{"compound": "Cu3Au-type MnPt3", "method": "MACE-MPA-0 (machine-learned potential)", "mean atomic volume [Å³ per atom]": 15.2, "measured": "volume 14.83 Å³/atom (diffraction)"}
{"compound": "LaBi2O4Cl", "space_group": "#123", "method": "SevenNet-l3i5 (machine-learned potential)", "mean atomic volume [Å³ per atom]": 18.3}
{"compound": "AgBiF4", "space_group": "#141", "system": "biaxial ε∥ = +0.8%, (001) plane", "method": "PBEsol+D3", "mean atomic volume [Å³ per atom]": 15.1}
{"compound": "K5AlGe8", "space_group": "#166", "method": "DFT (r2SCAN)", "mean atomic volume [Å³ per atom]": 29.4}
{"compound": "LuInO3", "space_group": "#62", "method": "DFT (PBEsol)", "mean atomic volume [Å³ per atom]": 12.6}
{"compound": "ReMoS4", "space_group": "#38", "method": "optB88-vdW", "mean atomic volume [Å³ per atom]": 18.3}
{"compound": "Ba2La4Ti5O18", "space_group": "#160", "method": "DFT (r2SCAN)", "mean atomic volume [Å³ per atom]": 12.4}
{"compound": "In3GaP3As", "space_group": "#8", "method": "DFT (r2SCAN)", "mean atomic volume [Å³ per atom]": 24.9}
{"compound": "Pd2Ag2Al", "space_group": "#139", "method": "WC", "mean atomic volume [Å³ per atom]": 15.3}
{"compound": "VCrB2", "space_group": "#6", "method": "DFT (PBEsol)", "mean atomic volume [Å³ per atom]": 8.5}
{"compound": "hafnium diphosphate (HfP2O7)", "space_group": "#58", "method": "DFT (r2SCAN)", "mean atomic volume [Å³ per atom]": 15.5}
{"compound": "Fr2SrF4", "space_group": "I4/mmm", "method": "DFT (r2SCAN)", "mean atomic volume [Å³ per atom]": 24.7}
{"compound": "Sr2ScRuO6", "space_group": "#225", "method": "MACE-MPA-0 (machine-learned potential)", "remark": "not the ground state", "mean atomic volume [Å³ per atom]": 13.2}
{"compound": "SrMg2Pb2", "space_group": "#139", "method": "hybrid DFT (HSE06)", "mean atomic volume [Å³ per atom]": 30.8}
{"compound": "NiPdSi2", "space_group": "#26", "method": "DFT (PBEsol)", "mean atomic volume [Å³ per atom]": 13.2}
{"compound": "Cr5MoSi2", "space_group": "P-4m2", "method": "hybrid DFT (HSE06)", "mean atomic volume [Å³ per atom]": 11.6}